First-principles data

| compound | symmetry | case | method | volume [Å³/atom] | observed |
|---|---|---|---|---|---|
| strontium metagermanate | Pm3̄m | - | r2SCAN meta-GGA | 11.0 | SrGeO3 (C2/c): volume 15.91 Å³/atom (293 K, diffraction) |
| Cu₃Ga₂Cr₁₂Se₂₄ (copper gallium chromium selenide) | I4̄m2 | - | r2SCAN meta-GGA | 20.8 | - |
| Mo2MnVPt4 | Cmmm | - | DFT (PBEsol) | 14.3 | - |
| Na₃CdIn₃Br₈ (sodium cadmium indium bromide) | R3̄m | - | r2SCAN+rVV10 | 31.5 | - |
| La4Al13 | C2/m | - | r2SCAN meta-GGA | 22.3 | - |
| Ba-Au-Sn compound BaAuSn₃ | I4mm | - | HSE06 hybrid DFT | 28.5 | volume 27.75 Å³/atom (293 K, diffraction) |
| TiMoTe4 | C2/m | - | r2SCAN+D4 | 27.2 | - |
| Mg-Ag-Al compound Mg₂AgAl | Pmmm | - | r2SCAN meta-GGA | 18.5 | - |
| C₆F₄I₂ | P2₁/c | ε_biax = +2% in the (001) plane | rVV10 | 17.3 | unstrained C6F4I2 (P21/c): volume 17.39 Å³/atom (180 K, diffraction) |
| Sc₄Co₄Ge₇ (scandium cobalt germanide) | I4/mmm | - | r2SCAN meta-GGA | 15.1 | - |
| BaMgS2O8 | R-3 | +1.2% biaxial strain in the (10-10) plane | DFT (PBEsol) | 12.8 | - |
| CsAs₂S₄ | P1̄ | - | r2SCAN+rVV10 | 26.4 | - |
| Al₂CoIr₂FeZr₂ | P4̄m2 | under uniaxial strain of +0.5% in the [001] direction | DFT (PBEsol) | 14.6 | - |
| VAu4 | C2/m | -2.4% biaxial strain in the (001) plane | DFT (PBEsol) | 16.1 | - |
| Ti3Sn | Cmcm | - | vdW-DF2 | 19.1 | - |
| Bi3O4F | C2/m | - | r2SCAN+rVV10 | 16.3 | - |
| Rh-Co-Ni-Zn compound Rh₄CoNiZn₆ | I4/mmm | - | r2SCAN meta-GGA | 12.9 | - |
| Mg-Zr-Ir-Co compound MgZrIrCo | F4̄3m | - | MACE-MPA-0 (machine-learned potential) | 16.0 | - |
| D019 InTi₃ | P6₃/mmc | ε_biax = -1% in the (0001) plane | SOGGA11 | 18.8 | - |
| AlV₄C₂P | P6̄m2 | - | PET-OMAD-S (machine-learned potential) | 11.3 | - |
| LuCuHgAs2 | P3m1 | - | r2SCAN meta-GGA | 21.8 | - |
| Na₂HgSnSe₄ (sodium mercury tin selenide) | I4̄ | - | r2SCAN+rVV10 | 29.8 | - |
| Mn₅TiP₆O₂₄ | P1 | - | r2SCAN+U | 12.2 | - |
| Sc-Zr-Ni compound ScZr₂Ni | Cmcm | - | r2SCAN meta-GGA | 19.9 | - |
| FrScSe₂ (francium scandium selenide) | R3̄m | - | PET-MAD-S 1.6+D3(BJ) (machine-learned potential) | 29.8 | - |
| Ba₄FeCoO₆ (barium iron cobalt oxide) | C2/m | - | HSE06 hybrid DFT | 17.0 | - |
| SbInF₆ | R3̄ | - | PET-MAD-S 1.6 (machine-learned potential) | 15.9 | - |
| In2B3Se3 | P-1 | - | r2SCAN meta-GGA | 32.3 | - |
| Ti-Co-Al compound TiCo₃Al₂ | P4/mmm | - | PET-OMat-S (machine-learned potential) | 12.2 | - |
| Sr-Mg-Ni compound Sr₂Mg₂Ni₁₅ | R3̄m | - | r2SCAN meta-GGA | 13.3 | - |
| URuAl | P-62m | - | r2SCAN meta-GGA | 18.4 | - |
| BiSbS₃ | Pnma | random mixed crystal | r2SCAN+rVV10 | 25.0 | - |